Sn₂PdRhBa in P4/nmm, tetragonal
functional: r²SCAN
K0: 79 GPa

CaFe2(P2O7)2 in P-1
functional: r2SCAN+U
K0: 79 GPa

LaZnPO in P4/nmm
functional: r²SCAN
K0: 80 GPa

Sc₂PS in R3̄m, rhombohedral
functional: r²SCAN
K0: 102 GPa

Cd₃SnS₄ in Pm, monoclinic
functional: PBEsol
K0: 42 GPa

MnSr₄P₄ in P4₂/nmc, tetragonal
functional: r2SCAN+rVV10
K0: 51 GPa

V₂Bi₄O₁₁ in Cm, monoclinic
functional: r²SCAN
K0: 52 GPa

Ca₂N in R3̄m, rhombohedral
functional: vdW-DF3-opt2, Reuss's bound, as under hydrostatic pressure
K0: 35 GPa
observed: bulk modulus = 48.9 GPa (powder, synchrotron XRD in a diamond anvil cell without pressure medium)

Al₃Cu₂NiZr₃ in P6̄2m, hexagonal
functional: PBEsol
K0: 138 GPa

cubic SnSrO₃
functional: r²SCAN
K0: 167 GPa

Zr₂Y₂O₇ pyrochlore
functional: r²SCAN
K0: 177 GPa

Ba2AlSn2 in Ibam
functional: r²SCAN
K0: 30 GPa

NaCl
functional: PBE+D3
K0: 28 GPa
observed: bulk modulus = 23.8 GPa (302 K, ultrasonic)

Li4Sr3Si2N6 in C2/m
functional: r²SCAN
K0: 99 GPa

Sn₃In₂Rh₆B₂ in P6̄2m, hexagonal
functional: r²SCAN
K0: 159 GPa

Ga3VO7 in R3m
functional: r2SCAN+U
K0: 153 GPa